Calculated properties

Crystal & Symmetry & System & Method & Remark & Computed band gap [eV] & expt. \\
\hline
CdSc2S4 thiospinel & - & - & SCAN & - & 1.3 & band gap = 2.3 eV (spinel) \\
CuGeBi & P3m1 & - & HSE & - & 0.0 & - \\
InSeF & C2/m & - & DD-RSH-CAM & - & 2.6 & - \\
Er3CoSi3 & C2/m & - & r²SCAN & 4f levels left out & 0.0 & - \\
LiCrV(P2O7)2 & P1 & - & HSE & - & 2.6 & - \\
InSbSeTe2 & R3m & at 4 gigapascals & LDA (VWN) & - & 0.0 & - \\
Na5CmO4 & Immm & - & HSE & - & 2.6 & - \\
Cd4SnGeO8 & C2/m & +1.5% biaxial strain parallel to (010) & TASK & - & 1.7 & - \\
Sc2AsTe & R-3m & - & OFR2 & - & 0.0 & - \\
MgCoP4O12 & C2/c & - & HSE & - & 5.0 & - \\
NaTlPb2Br6 & R3 & - & HSE & - & 3.4 & - \\
BaHgSe2 & Pmc21 & r2SCAN+rVV10 optimized structure & HSE & - & 1.6 & band gap = 1.56 eV (optical diffuse reflectance spectroscopy) \\
CoGa2Br6Cl2 & C2/m & - & r2SCAN+U+rVV10 & - & 2.7 & - \\
RbTlV2Cl8 & R-3 & - & HSE & - & 3.4 & - \\
Ca5MnCl12 & C2/m & - & r2SCAN+U+rVV10 & - & 4.8 & - \\
wurtzite BP & - & +1.5% biaxial strain in (10-10), no Poisson relaxation & TM & - & 0.9 & unstrained BP (adamantine, F-43m): band gap = 2.0 eV (300 K) \\
FrNpSe3 & Pm-3m & - & HSE & - & 0.0 & - \\
Rb3PaPu3S8 & R-3m & - & HSE & - & 1.6 & - \\
DyNbO4 & I41/a & - & HSE & 4f levels left out & 5.5 & DyNbO4 (monoclinic fergusonite, C2/c): band gap = 4.9 eV (powder, 300 K, diffuse reflectance) \\
Cd5Se4Te & R3m & - & B1WC & - & 0.8 & CdSe0.8Te0.2 (alloy, P63mc): band gap = 1.56 eV (film, optical absorption) \\
Sr4Sb2O9 & P21/c & start: r²SCAN & GW (G₀W₀@r2SCAN) & - & 3.9 & - \\
Hf3V2C3N2 & I4/mmm & - & r2SCAN+SOC & - & 0.0 & - \\
trirutile ZnSb2O6 & - & - & G0W0 with spin-orbit coupling & - & 3.2 & band gap = 3.38 eV (tri-rutile, single crystal, optical absorption) \\
Sr4Te3 & R-3m & uniaxial strain ε = +1% along [11-20] & AM05 & - & 0.0 & - \\
Tl2ZrO3 & Pnma & - & HSE & - & 2.1 & - \\
Ti12Ga3Sb & Pmmm & - & r²SCAN & - & 0.0 & - \\
Ti3MoGa2(100) surface & Cmmm & 8.5 Å slab & SG4 & - & 0.0 & - \\
KRuO3 & P4/mmm & - & HSE & - & 0.0 & - \\
Hf2ZrN2 & R3m & (11-20) surface, 11.2 Å film & HSE & - & 0.0 & - \\
Y2CoIr3Si4 & P-4m2 & - & r²SCAN & - & 0.0 & - \\
Ga2Al4P3Sb3 & P3m1 & using the Ga2Al4P3As3 cell parameters & HSE & - & 0.5 & - \\
CoCrS3 & P21/m & - & HSE & - & 0.8 & - \\